Tables give the first electron affinity of tantalum (Ta) as 0.33 eV.

The first electron affinity of tungsten (W) is 0.82 eV.

The element rhenium (Re) has a first electron affinity of 0.060 eV.

The first electron affinity of the osmium (Os) atom is 1.08 eV.

For iridium (Ir), the first electron affinity is 1.56 eV.

Tables give the first electron affinity of platinum (Pt) as 2.13 eV.